crystal  symmetry  case  method  remark  result  measured
NaLaSe2  R-3m, rhombohedral  -  r²SCAN+rVV10  -  static dielectric constant 13.4  -
CsGaO2  Pbca  -  r2SCAN meta-GGA  -  density 5.48 g/cm³; energy above competing phases 12 meV/atom; cohesive energy 4.28 eV/atom  -
alpha-GeTe  R3m  -  DFT (PBEsol)  -  volume 26.2 Å³/atom  GeTe (Fm-3m): volume = 26.81 Å³/atom (diffraction)
Cs2AgAuCl6  P-1  element: Au  PBEsol+U+V  -  mean U by linear response 6.25 eV; mean V to the ligands by linear response 0.09 eV; d share of the valence-band top by PBEsol+U+V 36 %  -
Ba2CdAs2  Ibam, orthorhombic  temperature: 300  r²SCAN+rVV10  -  share of the heat-carrying phonons' scattering that is by four-phonon collisions at 300 K by the Boltzmann equation in r2SCAN 8 %; free path beyond which half of the heat is carried at 300 K by the Boltzmann equation in r2SCAN 18.5 nm  -
BiMnO3  C2/c, monoclinic  -  r²SCAN+U  -  largest atomic moment 4.01 μB; magnetisation 0.76 T  saturation moment per atom = 0.784 μB (monoclinic distorted perovskite, magnetization); BiMnO3 (monoclinic perovskite, C2): ordered moment = 3.2 μB (for Mn, 20 K, neutron powder diffraction)
CoMn  R-3m  -  DFT (PBE)  doubtful  density of states within about 0.2 eV of the Fermi level 1.651 states/eV per atom; mean Fermi velocity 3.230 10⁵ m/s; largest spin moment on one atom 0.000 μB  -
La10Co2Si5  I422, tetragonal  -  r2SCAN meta-GGA  -  magnetic moment 0.06 μB/atom  -
Rb4I3F  Pm-3m, cubic  -  DFT (PBEsol)  -  density 3.456 g/cm³; mean distance to the nearest neighbour 3.545 Å; lattice constant a 7.089 Å; mean distance from I to its 6 nearest neighbours 3.545 Å; mean distance from F to its 6 nearest neighbours 3.545 Å  -
PdCl2  C2/c, monoclinic  -  r²SCAN+rVV10  -  formation energy -0.68 eV/atom  PdCl2 (phase not stated): formation enthalpy = -199 kJ/mol (298 K)
TlAgSe  Pnma, orthorhombic  -  HSE06 hybrid DFT  -  magnetic moment 0.00 μB/atom  -
rock-salt LaP  -  +0.75% uniaxial strain along [001]  DFT (PBEsol)  -  volume 26.9 Å³/atom  unstrained LaP (Fm-3m): volume = 27.18 Å³/atom (diffraction)
tetragonal ZrO2  -  +1% uniaxial strain along [110]  mBJ  -  electron effective mass 0.98 m_e  -
NaMgAl(CN2)F4  Pnma, orthorhombic  gap: HSE06, wavelength: 546, thickness: 500  r²SCAN with independent particles and HSE06's gap, where absorption reaches 1 per μm  0.91 eV above the gap  photon energy at which absorption reaches 1 per μm 6.73 eV  -
α-Ti  P63/mmc  -1.6% biaxial strain in the (0001) plane  r2SCAN meta-GGA  -  lowest optical phonon at the zone centre (negative if imaginary) 141.7 cm⁻¹; resistivity from phonons at 300 K (in the basal plane) 43.82 μΩ cm; resistivity from phonons at 300 K (along c) 40.65 μΩ cm; electron-phonon coupling constant λ 0.499; electrons' mean free path at 300 K 3.195 nm  unstrained Ti (P63/mmc): electron–phonon coupling constant = 0.38 (by McMillan's formula, from Tc and Debye temperature, mu* = 0.13); unstrained Ti (hexagonal, P63/mmc): resistivity = 48 μΩ cm (single crystal, along c, 298 K); unstrained Ti (α, hexagonal close-packed, P63/mmc): resistivity = 45.35 μΩ cm (single crystal, in the basal plane, 298 K)
MgZnO2  P3m1, trigonal  +4.5% uniaxial strain along [0001]  DFT (PBEsol)  -  calculated smallest direct gap 1.583 eV  MgZnO2 (alloy, P63mc): band gap = 4.5 eV (film)
LaOCl  P4/nmm, tetragonal  at 4.5 GPa  r²SCAN+D4  -  electron effective mass 0.65 m_e  -
LiFe(TeO3)2  P3  -  r²SCAN+U  -  formation energy -1.48 eV/atom  -
MgB2C2  Pnnm, orthorhombic  -  r2SCAN meta-GGA  -  density 2.53 g/cm³; energy above competing phases -113 meV/atom; cohesive energy 6.09 eV/atom  -
NbBO4  I41/amd  -  r²SCAN with independent particles and HSE06's gap, at 589 nm  -  refractive index at 589 nm 2.30  -
rutile-type IrO2  -  -  DFT (PBEsol)  -  lattice constant a 4.472 Å; lattice constant c 3.154 Å; density 11.81 g/cm³; mean distance to the nearest neighbour 1.953 Å; shortest distance from O to its first shell of neighbours 1.953 Å; longest distance from O to its first shell of neighbours 1.987 Å  a = 4.49, c = 3.14 Å (rutile), density = 11.7 g/cm³
(11-21)-oriented h-HfRuP surface  -  -  PET-MAD (on structures that it relaxed, not DFT)  -  barrier to splitting gaseous N2 by a learned potential, which relaxed the structures 0.00 eV; barrier to splitting adsorbed N2 by a learned potential, which relaxed the structures 0.49 eV  -
Li2Ca3Sb4  P21/c, monoclinic  -  r²SCAN+rVV10  -  density 4.30 g/cm³; cohesive energy 3.26 eV/atom  -
zinc-blende CdSe  F-43m  +0.8% biaxial strain in the (001) plane  DFT (PBEsol)  -  volume 28.3 Å³/atom  unstrained CdSe (P63mc): volume = 28.05 Å³/atom (diffraction)
BaSrO2  I41/amd, tetragonal  -  HSE06 hybrid DFT  -  formation energy -2.63 eV/atom  -
Ga2AlNAs2  I-4m2, tetragonal  -  PET-OMat-S (machine-learned potential)  -  lowest optical phonon at the zone centre (negative if imaginary) 76.67 cm⁻¹  -
Ti3N2H  R3m, rhombohedral  -  DFT (PBEsol)  -  volume 9.4 Å³/atom  -
CuN3  Cmcm, orthorhombic  -  r2SCAN meta-GGA  -  formation energy 0.54 eV/atom  CuN3 (I41/a): formation enthalpy = 66.7 kcal/mol (298 K, azide)
Li4CuZnO4  Pmm2, orthorhombic  -  r2SCAN meta-GGA  -  density 3.87 g/cm³  -
GeSiO3  R-3, rhombohedral  atomically thin sheet, 2 layers  rev-vdW-DF2  -  cleavage energy 0.22 J/m2  -
Tl2ICl  P4/mmm  -  r²SCAN+rVV10  -  density 7.45 g/cm³; energy above competing phases 21 meV/atom; cohesive energy 2.82 eV/atom  -
LiVO(PO4)  Pnma  -  r2SCAN meta-GGA  -  volume 10.5 Å³/atom  -